Task: estimate the r²SCAN+rVV10 result for CeNaKTeO6 in C2 (without spin polarization).
Answer: cell volume per atom 18 A^3/atom

Q: What does optB86b-vdW give for YSeH in P-6m2 (+1.6% [11-20] uniaxial strain)?
A: The cell volume per atom is 17 A^3/atom.

Q: What does AM05 give for Ta3Ru2W in P4/mmm?
A: The cell volume per atom is 16 A^3/atom.

Q: What does PET-OMAD-S (machine-learned potential) give for sylvite (KCl)?
A: The cell volume per atom is 30 A^3/atom.
Measurements on it find a volume of 31.15 Å³/atom (diffraction).

Task: estimate the PBEsol result for La5Ge3C in P63/mcm.
Answer: cell volume per atom 26 A^3/atom

Q: What does PBE give for BGaP2 in P-4m2?
A: The cell volume per atom is 16 A^3/atom.

Task: estimate the r²SCAN+rVV10 result for Li3HSe in P63/mmc.
Answer: cell volume per atom 12 A^3/atom

Q: What does r2SCAN give for BaB2C4 in Amm2?
A: The cell volume per atom is 13 A^3/atom.

Task: estimate the HSE06 result for AlYCaO4 in I4mm.
Answer: cell volume per atom 11 A^3/atom

Task: estimate the r²SCAN+D4 result for SiHClF6 in P1.
Answer: cell volume per atom 16 A^3/atom

Q: What does PBE give for AlSc5N6 in C2/m?
A: The cell volume per atom is 11 A^3/atom.

Task: estimate the r2SCAN result for Pd6Pm2B in P4/mmm.
Answer: cell volume per atom 17 A^3/atom

Task: estimate the r2SCAN result for In2Cu in Fm-3m.
Answer: cell volume per atom 21 A^3/atom

Task: estimate the r²SCAN+rVV10 result for graphite (C) in P63/mmc ((0001) plane strained biaxially by +2.4%).
Answer: cell volume per atom 9 A^3/atom
Experimentally, unstrained C (P63/mmc) has a volume of 8.82 Å³/atom (diffraction).

Q: What does PBEsol give for zinc-blende GaP ((111) plane strained biaxially by -2%)?
A: The cell volume per atom is 19 A^3/atom.
In experiments on unstrained GaP (F-43m), the volume is 20.24 Å³/atom (diffraction).

Q: What does r²SCAN+rVV10 give for AuRb in Pm-3m?
A: The cell volume per atom is 33 A^3/atom.
Measurements on it find a volume of 34.64 Å³/atom (diffraction).

Task: estimate the PBEsol result for half-Heusler RuNbSb in F-43m.
Answer: cell volume per atom 19 A^3/atom

Task: estimate the r2SCAN result for Fe2MgP2 in I4/mmm.
Answer: cell volume per atom 13 A^3/atom

Q: What does LDA give for GaAuLi2 in F-43m?
A: The cell volume per atom is 14 A^3/atom.
In experiments on GaAuLi2 (F-43m), the volume is 14.81 Å³/atom (diffraction).

Task: estimate the MACE-MPA-0 (machine-learned potential) result for NaNCO in R3m ((0001) plane strained biaxially by +1.5%).
Answer: cell volume per atom 15 A^3/atom
As measured, unstrained NaNCO (R3m) has a volume of 13.93 Å³/atom (diffraction).

Task: estimate the r2SCAN result for AlNiSi in F-43m.
Answer: cell volume per atom 14 A^3/atom

Task: estimate the PET-MAD-S 1.6 (machine-learned potential) result for MgS in P63mc ((0001) plane strained biaxially by +1.5%).
Answer: cell volume per atom 23 A^3/atom
Measurements on unstrained MgS (Fm-3m) find a volume of 17.61 Å³/atom (diffraction).

Task: estimate the r2SCAN result for PdK2Te2 in Cmc21.
Answer: cell volume per atom 34 A^3/atom

Q: What does PBEsol give for VNbB in P3m1?
A: The cell volume per atom is 13 A^3/atom.